crystal & space group & system & method & remark & result & measured \\
\hline
LaTa$_{4}$O$_{12}$ & Im$\bar{3}$m & - & r2SCAN & - & atomic volume 14.4 Å³ per atom & - \\
Ti$_{4}$NbZn$_{3}$ & Pmmm & - & r2SCAN & - & stiffness matrix element C$_{44}$ 93.6 GPa; stiffness matrix element C$_{55}$ 54.4 GPa; stiffness matrix element C$_{66}$ 85.6 GPa & - \\
AgIr$_{7}$ & P4/mmm & ε$_{biax}$ = -1% in the (110) plane & rSCAN & - & computed energy gap 0.00 eV & - \\
Ni$_{2}$RhPt & I4/mmm & - & r2SCAN & - & density of states at the Fermi level 1.17 per eV per atom & - \\
CuSe6Cl2 & P-1 & - & r2SCAN+rVV10 & - & first-neighbor distance r(Cu–Cl) 2.25 Å; minimum Se–Se interatomic distance 2.34 Å & - \\
β-Ga$_{2}$O$_{3}$ & - & interstitial vanadium diffusion, triply positive, unpaired electrons: 2 & HSE06 & In r2SCAN a form with the displaced host atom further from the guest, or the host further rearranged, lies up to 0.2 eV below the lowest compact form & migration barrier along [0 0 1] 0.72 eV & - \\
Sc$_{3}$YN$_{2}$ & P6$_{3}$/mmc & - & TM & - & density of electronic states g(E) within roughly 0.4 eV on either side of the Fermi level 0.739 states/eV per atom & - \\
FeAu$_{4}$ & I4/m & - & r2SCAN & - & maximum spin moment within an atomic sphere 3.38 Bohr magnetons & - \\
TlAgFeBr4 & I-4 & - & r2SCAN+U+rVV10 & - & mean Bader charge on thallium atoms 0.70 e; mean Bader charge on silver atoms 0.48 e; mean Bader charge on iron atoms 1.21 e; mean Bader charge on bromine atoms -0.60 e & - \\
Cu$_{3}$Ti$_{3}$S$_{8}$ & R$\bar{3}$m & - & r2SCAN & - & bulk modulus B$_{0}$ 95 GPa & - \\
LiAgV$_{2}$O$_{4}$F$_{4}$ & P2/c & - & r2SCAN & - & atomic volume 11.4 Å³ per atom & volume = 11.51 Å³/atom (100 K, diffraction) \\
LuPt & Cmcm & lattice parameters set to YPt values & AM05 & - & density of electronic states g(E) within roughly 0.2 eV on either side of the Fermi level 0.624 states/eV per atom; ⟨v$_{F}$⟩ 5.044 10⁵ m/s & - \\
wurtzite-stannite Cu$_{2}$CdSnS$_{4}$ & - & nitrogen-on-sulfur substitution, 4b (0.26, 0.15, 0.36) & r2SCAN with HSE06 band edges & - & charge-state transition level (0/-1) referenced to the VBM 0.09 eV; charge-state transition level (0/-1) under the CBM 1.04 eV & - \\
Ti$_{6}$NbMn$_{2}$ & C2/m & - & r2SCAN & - & imaginary part of the dielectric constant due to interband transitions at 3 eV 21; imaginary part of the dielectric constant due to interband transitions at 5 eV 9.7 & - \\
ScCuIn$_{2}$ & I4/mmm & - & r2SCAN+rVV10 & - & D$_{calc}$ 7.34 g/cm3; ΔE vs. competing phases 11 meV atom⁻¹; E$_{coh}$ 3.80 eV per atom; density of states at the Fermi level 0.28 per eV per atom & - \\
HfSe$_{2}$ & R$\bar{3}$m & two-dimensional crystal, 2 ML & HSE06+BSE & - & binding energy E$_{b}$ of the lowest-energy direct exciton 0.366 eV; lowest dipole-allowed exciton energy 1.756 eV & - \\